{"compound": "hexagonal Pb1 Se2 Ta1", "space_group": "No. 187", "method": "r2SCAN+rVV10", "V/N [A^3/atom]": 24.1, "lab value": "volume 23.96 Å³/atom (diffraction)"}
{"compound": "hexagonal Au1 C2 Sb1 Y4", "space_group": "No. 187", "method": "DFT-r2SCAN", "centre of gravity of the occupied Sb 5s states with respect to the Fermi energy [eV]": -9.28, "number of 5p electrons per antimony atom in filled states": 3.6, "centre of gravity of the occupied Sb 5p states with respect to the Fermi energy [eV]": -2.56}
{"compound": "monoclinic magnesium tetraphosphide", "space_group": "No. 14", "method": "Boltzmann equation in r2SCAN", "Wigner coherence term as a fraction of the total lattice thermal conductivity at room temperature (r2SCAN, Boltzmann transport) [%]": 2.36, "lattice thermal conductivity anisotropy ratio κ_max/κ_min at room temperature (BTE, r2SCAN)": 1.52, "lowest directional κL at room temperature (r2SCAN, phonon BTE) [W m-1 K-1]": 6.02, "mean phonon Γ/ω at room temperature (r2SCAN BTE) [%]": 1.06, "Tr(κL)/3 (r2SCAN, T = 300 K) [W m-1 K-1]": 7.66}
{"compound": "tetragonal zinc silicate", "space_group": "No. 121", "method": "DFT-PBEsol", "lowest optical-branch frequency at the BZ center (negative for an imaginary mode) [1/cm]": 139.5, "average high-frequency dielectric constant": 3.258, "average κL at room temperature [W m-1 K-1]": 18.62, "300 K lattice thermal conductivity (LTC) transverse to the c axis [W m-1 K-1]": 16.25, "isotopically pure lattice thermal conductivity κ_pure at room temperature, averaged over x, y and z [W m-1 K-1]": 19.46, "static refractive index n(0) averaged over directions": 1.805, "lab value": "Zn2SiO4 (willemite, R-3): refractive index 1.691 (at 589 nm)"}
{"compound": "monoclinic Cr1 O12 Ru2 Sr6", "space_group": "No. 12", "method": "r2SCAN+U", "enthalpy of formation [eV atom⁻¹]": -2.59}
{"compound": "orthorhombic silica", "space_group": "No. 36", "system": "valence-band holes", "method": "r2SCAN + SOC", "remark": "The holes are so heavy that they may hop rather than move in bands, which the calculation assumes", "peak τ-scaled power factor σS²/τ at room temperature [×10¹⁰ W/(m K² s)]": 5.1, "peak τ-scaled power factor σS²/τ at 600 K [×10¹⁰ W/(m K² s)]": 6.4, "peak τ-scaled power factor σS²/τ at 900 K [×10¹⁰ W/(m K² s)]": 7.1}
{"compound": "tetragonal O6 Rh2 U1", "space_group": "No. 136", "method": "DFT-r2SCAN", "Rh c-axis RMS displacement at 298 K [angstrom]": 0.052, "u_rms,⊥c(Rh, 298 K) [angstrom]": 0.055, "U c-axis RMS displacement at 298 K [angstrom]": 0.051, "u_rms,⊥c(U, 298 K) [angstrom]": 0.056, "O c-axis RMS displacement at 298 K [angstrom]": 0.069, "u_rms,⊥c(O, 298 K) [angstrom]": 0.085}
{"compound": "monoclinic F6 Hf1 Sr1", "space_group": "No. 14", "system": "valence-band holes", "method": "HSE06 + SOC", "remark": "The holes are so heavy that they may hop rather than move in bands, which the calculation assumes", "thermoelectric power at room temperature and a carrier density of 1e+18 cm⁻³ [μV K⁻¹]": 819, "thermoelectric power at room temperature and a carrier density of 1e+19 cm⁻³ [μV K⁻¹]": 620, "thermoelectric power at room temperature and a carrier density of 1e+20 cm⁻³ [μV K⁻¹]": 422, "thermoelectric power at room temperature and a carrier density of 1e+21 cm⁻³ [μV K⁻¹]": 222}